Calculated properties

Formula & Space group & System & Method & Remark & Heat of formation [eV per atom] & expt. \\
\hline
Ba2(Se2O5)(SeO3) & P-1 & - & r2SCAN & - & -1.74 & - \\
ScNi & Pm-3m & - & r2SCAN & - & -0.47 & formation enthalpy = -89.3 kJ/mol (by direct synthesis calorimetry) \\
NaBa2O6Br & Fm-3m & - & PBEsol+D3(BJ) & - & -1.60 & - \\
Pt3Bi2Se2 & C2/m & - & r2SCAN & - & -0.33 & - \\
NbMo2S5Se & Cm & - & r2SCAN+D3(BJ) & - & -1.08 & - \\
La2Ag2Si3 & Cmcm & - & r2SCAN & - & -0.61 & - \\
Ca2Ni3As & R-3m & - & r2SCAN & - & -0.39 & - \\
La5AgSe8 & I-4 & - & r2SCAN+rVV10 & - & -2.11 & - \\
CsLiCdBr4 & P21/m & - & r2SCAN+rVV10 & - & -1.50 & - \\
C10H8Br2Cl2N2Pt & P-1 & - & r2SCAN+rVV10 & - & -0.09 & - \\
Cu4HgF12 & Immm & - & r2SCAN & - & -1.71 & - \\
SrCoNiP2 & F222 & F222-ordered & PBEsol & - & -0.86 & - \\
Sc3As2 & Pnma & - & r2SCAN & - & -1.31 & - \\
RhAl6Si2 & P-62m & - & r2SCAN & - & -0.25 & - \\
Sr7Cu4Tc6O21 & P2/c & - & r2SCAN+U & - & -2.22 & - \\
ScTaC2 & R-3m & - & r2SCAN & - & -0.83 & - \\
Mn(N2H5)2(SO4)2 & P-1 & - & r2SCAN+U+rVV10 & - & -0.96 & - \\
PbGeAs2 & P-4m2 & - & r2SCAN & - & 0.16 & - \\
Ni4Pt3Zn & C2 & - & r2SCAN & - & -0.15 & - \\
Cr23C6 & Fm-3m & - & OFR2 & - & -0.08 & formation enthalpy = -87.2 kcal/mol (298 K) \\
Mg3Pd4Cd2 & P-3m1 & - & LAK & doubtful: it includes the strain energy of another functional's geometry & -0.45 & - \\
SrMo6Te8 & R-3 & - & r2SCAN+rVV10 & - & -0.49 & - \\
ordered Cd0.25Mg0.75S0.75Se0.25 & Amm2 & - & PBEsol & - & -1.17 & - \\
RbS2 & I-42d & - & r2SCAN+rVV10 & - & -0.81 & - \\
TaWMo2P4 & Pmm2 & - & PET-MAD-S 1.6 (machine-learned potential) & - & -0.68 & - \\
Pt2.25Sc0.75In & Pm-3m & randomly mixed alloy & r2SCAN & The cell didn't keep the structure that is given, since its atoms moved up to 1.0 Å from their sites and it was strained by 8%, so its values are those of a distorted form & -0.73 & - \\
Hf2Ta2C3 & C2/m & - & r2SCAN & - & -0.86 & - \\
In4Se3 & Pnnm & - & r2SCANh & - & -0.59 & - \\
Ba4InGe & P-1 & - & r2SCAN & - & -0.49 & - \\
LiCdBO3 & P-1 & - & WC & doubtful: it includes the strain energy of another functional's geometry & -1.98 & - \\
Ag12Au6Al & R-3 & - & r2SCAN & - & -0.05 & - \\
NaHg2GaF8 & P2/m & - & r2SCAN & - & -2.25 & - \\